{"formula": "AgYTe2", "sg": "P-42_1m", "case": "point defect Va_Te", "xc": "DD-RSH-CAM", "(+2/0) CTL above the VBM [eV]": 0.73, "(+2/0) CTL below the CBM [eV]": 0.79}
{"formula": "P63/mmc YCuO2(11-22) on F-43m InAs(100)", "xc": "r2SCAN+rVV10 with HSE06 band edges", "valence band step from InAs to YCuO2 [eV]": -1.73, "conduction band step from InAs to YCuO2 [eV]": 1.91}
{"formula": "VMg3Rb4F12", "sg": "Im-3m", "xc": "r2SCAN+U", "energy above the ground-state hull [meV per atom]": 1, "crystal density [g/cm3]": 4.21}
{"formula": "Hg3S2Te", "sg": "P6_3mc", "xc": "SevenNet-0 (machine-learned potential)", "remark": "without LO-TO splitting", "top zone-centre optical mode [cm-1]": 248}
{"formula": "Ca3(BO3)As", "sg": "P63/mmc", "case": "holes", "xc": "r2SCAN + spin-orbit coupling", "maximum PF/τ at room temperature [×10¹⁰ W/(m K² s)]": 26, "maximum PF/τ at 600 K [×10¹⁰ W/(m K² s)]": 44, "maximum PF/τ at 900 K [×10¹⁰ W/(m K² s)]": 54}
{"formula": "Al2VTi", "sg": "I4/mmm", "xc": "r2SCAN", "bulk modulus [GPa]": 115}
{"formula": "Cd3Pr", "sg": "Fm-3m", "case": "(331) face", "xc": "PBEsol", "work function φ [eV]": 3.9}
{"formula": "Sc3BiS6", "sg": "P2_1/m", "case": "mobile electrons", "xc": "r2SCAN + spin-orbit coupling", "thermopower S with 1e+18 carriers/cm³ at 900 K [μV/K]": -708, "thermopower S with 1e+19 carriers/cm³ at 900 K [μV/K]": -511, "thermopower S with 1e+20 carriers/cm³ at 900 K [μV/K]": -314, "thermopower S with 1e+21 carriers/cm³ at 900 K [μV/K]": -126}
{"formula": "Te", "sg": "Pm-3m", "xc": "r2SCAN+rVV10", "unscreened Drude ħω_p [eV]": 11.03, "lowest principal unscreened plasma frequency [eV]": 10.96, "lowest plasmon energy ħω_pl [eV]": 5.47, "negative of the ratio of the real to the imaginary part of the permittivity at 633 nm": 14, "solar absorptivity of the opaque material [%]": 2, "VLT (10 nm film) [%]": 29}
{"formula": "YSrSi4N7", "sg": "P6_3mc", "case": "mobile electrons", "xc": "HSE06 + spin-orbit coupling", "maximum PF/τ at room temperature [×10¹⁰ W/(m K² s)]": 6.2, "maximum PF/τ at 600 K [×10¹⁰ W/(m K² s)]": 20, "maximum PF/τ at 900 K [×10¹⁰ W/(m K² s)]": 39}
{"formula": "PdGe on InAs(110)", "xc": "r2SCAN with HSE06 band edges", "remark": "this method failed a lab check: a barrier's change between two contacts on one III–V crystal; this method failed a lab check: a barrier's change between two nitrides or other such compounds on Si or Ge", "E_c − E_F at the interface [eV]": -0.414, "E_F − E_v at the interface [eV]": 0.663}
{"formula": "AlI3", "sg": "C2/m", "xc": "r2SCAN", "bulk modulus [GPa]": 4}
{"formula": "BiCoPtO6", "sg": "P-31c", "xc": "r2SCAN+U", "ρλ product along the least favorable axis [×10⁻¹⁶ Ω m²]": 64.0}
{"formula": "PuBrCl2", "sg": "Cc", "xc": "r2SCAN+U", "net magnetic moment μ [μB/atom]": 1.2}
{"formula": "AlP (110)/YF3 (010) junction", "xc": "r2SCAN+rVV10", "work of separation [J/m2]": 0.76, "smallest cross-interface atomic separation [angstrom]": 1.72, "interface dipole Δ [eV]": 1.11}
{"formula": "CoPd12Zn3", "sg": "P4/mmm", "xc": "r2SCAN", "calculated band gap E_g [eV]": 0.0}
{"formula": "In2CuNi2Pd", "sg": "Cmmm", "xc": "r2SCAN", "DOS near E_F (about ±0.2 eV) [states/eV per atom]": 0.653}
{"formula": "V2O9Se2", "sg": "P2_1/c", "case": "point defect Pm_V, on the 4e position, fractional coordinates 0.39, 0.13, 0.63", "xc": "r2SCAN+rVV10 with HSE06 band edges", "remark": "further charges may be stable; 4f levels left out", "(+1/0) CTL above the VBM [eV]": 1.39, "(+1/0) CTL below the CBM [eV]": 1.91, "(0/-2) CTL above the VBM [eV]": 1.90, "(0/-2) CTL below the CBM [eV]": 1.40}
{"formula": "FeCr2O4", "sg": "Fd-3m", "xc": "vdW-DF3-opt2", "Fe spin magnetic moment m_s [μB]": 3.06, "Cr spin magnetic moment m_s [μB]": 2.31}
{"formula": "SnPd4", "sg": "R-3m", "case": "(20-25) face", "xc": "r2SCAN", "work function φ [eV]": 4.8}
{"formula": "NaBS2", "sg": "R-3c", "case": "point defect Si_B, at the defect's most favorable μ limit", "xc": "r2SCAN with HSE06 band edges", "E_form at the VBM (q = +1) [eV]": 0.48, "E_form at the VBM (q = 0) [eV]": 2.33, "E_form at the VBM (q = -1) [eV]": 4.53}
{"formula": "C12H12CdCl2N2O2", "sg": "P-1", "case": "point defect Va_C, 2i, frac. coords. 0.41 0.83 0.52, atomic μ fixed by the host's decomposition phases", "xc": "r2SCAN+rVV10 with HSE06 band edges", "formation energy (E_F = E_g/2) [eV]": 0.90}
{"formula": "Ca3Ga5", "sg": "Cmcm", "case": "electrons", "xc": "r2SCAN + spin-orbit coupling", "remark": "The undoped crystal's own electrons and holes change the coefficient by 10 μV/K or more up to 10²¹ per cm³ at 300 K, up to 10²¹ at 600 K and up to 10²¹ at 900 K, and the second set's often at heavier doping and lower temperature too. Those values, of which some even have their sign reversed, hang on the overlap, and on giving electrons and holes the same relaxation time. r2SCAN can close a real gap. HSE06 gives these bands no gap", "thermopower S with 1e+18 carriers/cm³ at 900 K [μV/K]": 20, "thermopower S with 1e+19 carriers/cm³ at 900 K [μV/K]": 20, "thermopower S with 1e+20 carriers/cm³ at 900 K [μV/K]": 20, "thermopower S with 1e+21 carriers/cm³ at 900 K [μV/K]": 24}
{"formula": "VZrGe", "sg": "I4/mmm", "case": "(101) face, top layer V, then Zr", "xc": "r2SCAN", "work function φ [eV]": 3.5}
{"formula": "GaHgBaLiPo4", "sg": "I-4", "xc": "HSE06+D3", "calculated E_g^dir [eV]": 0.61, "crystal density [g/cm3]": 7.96, "formation energy with respect to competing phases [meV per atom]": 47}
{"formula": "Ga2Zn3Ba2", "sg": "C2/m", "xc": "r2SCAN", "plasma energy [eV]": 2.95, "root-mean-square Fermi velocity [×10⁵ m/s]": 3.70, "bulk resistivity × electron mean free path [×10⁻¹⁶ Ω m²]": 24.2, "minimum plasma energy ħω_p [eV]": 1.51, "largest principal plasma frequency [eV]": 4.32, "product of resistivity and electron mean free path along the most favourable axis [×10⁻¹⁶ Ω m²]": 12.7}
{"formula": "NbO", "sg": "Pm-3m", "xc": "HSE12s", "calculated band gap E_g [eV]": 0.0, "measured": "band gap = 0 eV (a metal, no gap)"}
{"formula": "Zn3MgS2Te2", "sg": "C2", "case": "uniaxial strain ∥ [100]: +0.8%", "xc": "r2SCAN", "lowest optical-branch frequency at the BZ center (negative for an imaginary mode) [cm-1]": 69.30}
{"formula": "BiNiPuO6", "sg": "P-31c", "xc": "r2SCAN+U", "enthalpy of formation [eV per atom]": -1.8}
{"formula": "Ta2Se3 (10-1)/InVO4 (001) junction", "xc": "r2SCAN+rVV10", "smallest cross-interface atomic separation [angstrom]": 1.97, "interface dipole Δ [eV]": -0.53}
{"formula": "ThNCl", "sg": "P4/nmm", "xc": "r2SCAN", "modulus of rigidity [GPa]": 44.8, "elastic modulus [GPa]": 115, "lateral contraction ratio ν": 0.28, "crystal density [g/cm3]": 7.98, "hydrostatic bulk modulus [GPa]": 85.3, "universal anisotropy": 1.2}
{"formula": "nickeline (NiAs)", "sg": "P6_3/mmc", "case": "+3% (10-10) biaxial strain, out-of-plane dimension fixed", "xc": "PBEsol", "DOS near E_F (about ±0.2 eV) [states/eV per atom]": 0.613, "average Fermi velocity [10⁵ m/s]": 5.266, "energy difference ΔE with respect to the unstrained lattice [meV per atom]": 23.04, "mean in-plane stress (negative in compression) [GPa]": 8.445}